First-principles data

[r²SCAN] tetragonal Sr2Pd3Ga4Al [P-4m2, no. 115]: mean Bader charge (Sr) = 1.39 e, mean Bader charge (Pd) = -1.00 e, mean Bader charge (Ga) = -0.20 e, mean Bader charge (Al) = 1.02 e
[r2SCAN + SOC] ZnTa2O6 [Pbcn], electrons: Seebeck coefficient at 900 K (doping 1e+18 per cm³) = -745 μV/K, Seebeck coefficient at 900 K (doping 1e+19 per cm³) = -546 μV/K, Seebeck coefficient at 900 K (doping 1e+20 per cm³) = -349 μV/K, Seebeck coefficient at 900 K (doping 1e+21 per cm³) = -162 μV/K
[r2SCAN shifted to the HSE06 gap] monoclinic BiNb3O9 [P21/m, no. 11]: refractive index at long wavelengths = 2.41, electronic permittivity = 5.82, refractive index at 589 nm = 2.53, birefringence at long wavelengths = 0.116, birefringence at 589 nm = 0.145, Abbe number = 16
[r²SCAN] copper(II) molybdate-III: bulk over shear modulus = 1.97, longitudinal sound speed = 5.63 km/s, transverse sound speed = 3.10 km/s, mean sound speed = 3.45 km/s, Debye temperature = 460 K, minimum lattice thermal conductivity = 1.3 W/(m K)
[r²SCAN] orthorhombic LaZrGa3 [Cmcm, no. 63]: electrons per atom (filled shells, Ga 4s) = 1.0, band centre from the Fermi level (filled shells, Ga 4s) = -6.63 eV, electrons per atom (filled shells, Ga 4p) = 2.3, band centre from the Fermi level (filled shells, Ga 4p) = -2.40 eV
[r²SCAN] rhombohedral Ba2Ca [R-3m, no. 166]: net magnetic moment = 0.00 μB per atom
[r2SCAN+rVV10] La3AlVSe7 [P63]: mean on site force constant (La) = 107 N/m, mean on site force constant (Al) = 181 N/m, mean on site force constant (V) = 116 N/m, mean on site force constant (Se) = 107 N/m
[r²SCAN] β-Bi2Pd: density = 11.51 g/cm³, mean distance to the nearest neighbour = 2.970 Å, lattice constant a = 3.388 Å, lattice constant c = 13.18 Å, mean distance from the Bi site to its 9 nearest neighbours = 3.216 Å [expt.: density = 11.87 g/cm³ (β, X-ray density), a = 3.369, c = 12.98 Å (tetragonal beta phase, single crystal, X-ray diffraction)]
[r²SCAN] rhombohedral BiZnO3 [R3, no. 146]: hole mass (in the ab plane) = 2.7 m_e, hole mass (along c) = 2.2 m_e
[r2SCAN+rVV10] orthorhombic CdGa2GeAs4 [P2221, no. 17]: formation energy = -0.26 eV per atom
[r2SCAN with HSE06 band edges] baddeleyite-type hafnium dioxide, point defect P(O), on the 4e position, fractional coordinates 0.43, 0.17, 0.66 (remark: further charges may be stable): emission width at 300 K (hole capture at charge -1) = 0.62 eV
[r²SCAN] cubic Nb3Cu [Pm-3n, no. 223]: formation energy = 0.07 eV per atom
[r²SCAN] tetragonal ScCu2Sn2 [I4/mmm, no. 139]: interband ε2 (3 eV) = 19, interband ε2 (5 eV) = 10
[rev-vdW-DF2] tetragonal Na2SrSbH [P4/mmm, no. 123]: volume = 23.7 Å³ per atom
[r²SCAN] HfY on amorphous Al2O3 (remark: a learned potential made the glass): work function of the parted electrode = 2.894 eV, unrelaxed work of separation = 3.642 J/m²
[r²SCAN] hexagonal Ta4WN5 [P-6m2, no. 187]: formation energy = -1.09 eV per atom
[r2SCAN with HSE06 band edges] monoclinic Bi6ZnO7(PO4)2 [C2, no. 5], point defect V(Bi), 4c lattice site at (0.07, 1.01, 0.92) in reduced coordinates (remark: further charges may be stable): transition level above valence band (+2/+1) = 0.45 eV, transition level below conduction band (+2/+1) = 3.60 eV, transition level above valence band (+1/-3) = 1.34 eV, transition level below conduction band (+1/-3) = 2.72 eV
[r²SCAN] tetragonal MoRh3Ga2 [P4/mmm, no. 123] (remark: metallic, and in good metals electrons carry most of the heat): bulk over shear modulus = 2.40, longitudinal sound speed = 5.85 km/s, transverse sound speed = 3.03 km/s, mean sound speed = 3.39 km/s, Debye temperature = 421 K, minimum lattice thermal conductivity = 1.2 W/(m K)
[r²SCAN] monoclinic Ag2TiO3 (silver metatitanate) [C2/c, no. 15]: formation energy = -1.74 eV per atom
[r²SCAN] B8 magnesium telluride: density = 4.80 g/cm³, cohesive energy = 2.99 eV/atom [expt.: MgTe (phase not stated): cohesive energy = 132 kcal/mol (four-coordinate structure); MgTe (wurtzite, P63mc): density = 3.85 g/cm³]
[PET-OMat-S (machine-learned potential)] open-framework Si (Si24) [Cmcm]: elastic Debye temperature = 544.9 K [expt.: Si (diamond, Fd-3m): Debye temperature = 650 K]
[HSE06] monoclinic AgMgPS2O2 [C2, no. 5]: mean electron effective mass = 0.38 electron masses
[DD-RSH-CAM] monoclinic Y3ONS2 [C2/m, no. 12], point defect V(S), site multiplicity 4, Wyckoff letter i, coordinates 0.22, 0, 0.15 (remark: further charges may be stable): transition level above valence band (+2/+1) = 1.93 eV, transition level below conduction band (+2/+1) = 1.87 eV, transition level above valence band (+1/0) = 2.90 eV, transition level below conduction band (+1/0) = 0.90 eV
[r2SCAN+rVV10] Al3Sc (111)/fluorite-structured SrF2 (111) (remark: this method failed a lab check: a work of adhesion's change between two substrates): work of separation = 0.490 J/m², work of adhesion (at most twice the metal's surface energy) = 0.485 J/m², contact angle = 133 degrees